Computed values

r²SCAN+rVV10 run on Rb2HgNbBr6 (R-3m, No. 166) finished: E_hull = 113 meV per atom, crystal binding energy relative to isolated atoms = 3.07 eV/atom, calculated density = 3.76 g cm⁻³, heat of formation with spin-orbit effects included = -1.255 eV/atom
PET-OMAD-S (machine-learned potential) run on Mo2SiP (P21/c, No. 14), 2 + 2 superlattice finished: volume = 14.4 Å³/atom
r²SCAN+rVV10 run on SnTa2Se4 (Imm2) finished: magnetization M = 0.00 μ_B/atom
r²SCAN+U run on AgNi(SO4)2 (C2/m, No. 12) finished: S–O nearest-neighbor distance = 1.45 angstrom, Ni–O nearest-neighbor distance = 2.01 angstrom, Ag–O nearest-neighbor distance = 2.12 angstrom
PET-MAD-S 1.6 (machine-learned potential) run on rubidium hexafluorohafnate (Fm-3m, No. 225) finished: volume = 18.5 Å³/atom; vs experiment: Rb2HfF6 (P-3m1): volume 17.43 Å³/atom (diffraction)
r²SCAN run on YBiSn2O7 (Imma, No. 74) finished: K/μ = 1.99, speed of longitudinal sound waves = 6.38 km/s, sound velocity vT (shear mode) = 3.50 km/s, average sound speed v_avg = 3.90 km/s, Debye temperature θD = 491 K, minimum lattice thermal conductivity = 1.3 W/m·K
r²SCAN run on Mn4Zn5Ga2 (P2/m) finished: plasma energy = 2.93 eV, Fermi-surface rms average of vF = 3.16 ×10⁵ m/s, ρ0λ product = 19.8 ×10⁻¹⁶ Ω m², minimum plasma energy ħω_p = 2.37 eV, largest intraband plasma frequency = 3.48 eV, product of bulk resistivity and mean free path (ρ0λ) along the optimal axis = 14.7 ×10⁻¹⁶ Ω m²
r²SCAN run on orthorhombic neodymium gallate, V_O^0, site 4c at 0.48 0.25 0.58, O-rich finished: defect formation enthalpy ΔHf = 5.76 eV
HSE06 + spin-orbit coupling run on CsHgBr3 (P3121), electrons finished: peak relaxation-time-normalized power factor at 300 K = 2.8 ×10¹⁰ W/(m K² s), peak relaxation-time-normalized power factor at 600 K = 7.8 ×10¹⁰ W/(m K² s), peak relaxation-time-normalized power factor at 900 K = 15 ×10¹⁰ W/(m K² s)
r²SCANh+SOC run on Ag8SF6 (R-3), +0.5% biaxial strain in the (10-10) plane finished: volume = 16.0 Å³/atom
r²SCAN+rVV10 run on C8H20AuF6N4P (C2/m, No. 12) finished: C 2p orbital occupancy per atom = 3.0, occupied C 2p band centre relative to the VBM = -5.05 eV, P 3p orbital occupancy per atom = 0.8, occupied P 3p band centre relative to the VBM = -8.28 eV, F 2p orbital occupancy per atom = 5.6, occupied F 2p band centre relative to the VBM = -5.16 eV
PBE0 run on zircon-type ZrSiO4, La_Zr-N_O pair (remark: La_Zr–N_O(+4) may not be converged; La_Zr–N_O(+3) may not be converged; the host may rearrange around La_Zr–N_O(+3); the host may rearrange around La_Zr–N_O(+4)) finished: (4+/3+) thermodynamic transition level above the valence band edge = 1.20 eV